First-principles data

Formula & Space group & experiment & Functional & Remark & Result \\
\hline
Mg3MoN4 & Pmn21 & - & r2SCAN with independent particles and HSE06's gap & - & electronic permittivity by independent particles 5.20; Abbe number 18.8; spread of the onset of absorption between polarisations 0.02 eV; absorption coefficient at 589 nm 0.00 per μm \\
Na$_{3}$TbTl$_{4}$ & I$\bar{4}$m2 & - & PBEsol, at 300 K with vibrations & - & volume at 300 K with vibrations by PBEsol 26.38 Å³ per atom \\
Ni$_{2}$TiTe$_{2}$ & C2/m & - & r2SCAN+rVV10 & - & volume 20.2 Å³ per atom \\
Sn$_{2}$Pb$_{2}$SiGe$_{5}$ & C2 & - & WC & doubtful: it includes the strain energy of another functional's geometry & energy of mixing from Sn2Si3Ge5 and Sn2Pb3Ge5 in the C2 structure 8.387 meV/atom \\
RhIrS$_{3}$ & R$\bar{3}$ & - & DFT-r2SCAN & - & net moment 0.00 μB per atom \\
RbTlTe & P2$_{1}$/m & - & r2SCAN+rVV10 & - & density 5.79 g/cm³; energy above competing phases 10 meV/atom; cohesive energy 2.68 eV/atom \\
ScInN$_{2}$ & R$\bar{3}$m & - & DFT-PBE & - & lowest optical phonon at the zone centre (negative if imaginary) 122.9 cm⁻¹ \\
rock-salt scandium monoantimonide & Fm$\bar{3}$m & volume = 24.87 Å³/atom (diffraction) & SevenNet-0 (machine-learned potential) & - & volume 25.8 Å³ per atom \\
GaAl$_{3}$P$_{2}$As$_{2}$ & P3m1 & - & GW (G₀W₀@PBEsol) & - & computed smallest direct gap 2.131 eV \\
AlTiO3I & R-3 & - & DFT-r2SCAN & - & computed band gap 2.77 eV \\
cristobalite-type boron orthophosphate & I$\bar{4}$ & volume = 10.38 Å³/atom (diffraction) & DFT-r2SCAN & - & volume 10.5 Å³ per atom \\
CaNiIn3 & Pnma & - & DFT-r2SCAN & - & energy of formation -0.39 eV per atom \\
Li$_{2}$Zn$_{3}$Mo$_{4}$N$_{8}$ & P$\bar{3}$m1 & - & DFT-HSE06 & - & computed band gap 1.26 eV \\
ScNi$_{2}$Al$_{5}$ & I4/mmm & - & DFT-r2SCAN & - & spin polarisation of the current, negative for the minority spin 0.0 % \\
zirconium cobalt trihydride & Cmcm & - & DFT-PBE & - & net moment 0.12 μB per atom \\
Zr2Ag & I4/mmm & - & DFT-PBEsol & - & density 7.81 g/cm³; states at Fermi level 0.64 per eV per atom \\